Computed values

At the r2SCAN+rVV10 level, AlGeSe (R-3m, No. 166) shows a modulus of rigidity of 23 GPa and a Young's modulus E of 58 GPa.
At the r2SCAN level, monoclinic lutetium(III) oxide (C2/m, No. 12) shows a modulus of rigidity of 77 GPa and a Young's modulus E of 202 GPa. When Lu2O3 (Ia-3) is measured, the Young's modulus is 204 GPa (powder, sonic resonance). When Lu2O3 (Mn2O3 type, Ia-3) is measured, the shear modulus is 69.31 GPa (polycrystal, 293 K, 96% dense, resonance).
According to r2SCAN, AlSiCN (Pmc21, No. 26) has a modulus of rigidity of 154 GPa and a Young's modulus E of 372 GPa.
At the r2SCAN level, Co2Zr3Sc2 (C2/m, No. 12) shows a modulus of rigidity of 42.3 GPa, a Young's modulus E of 110 GPa, a Poisson ratio (ν) of 0.30, a calculated density of 5.77 g/cm3, a bulk modulus of 89.1 GPa and a universal elastic anisotropy index of 0.14.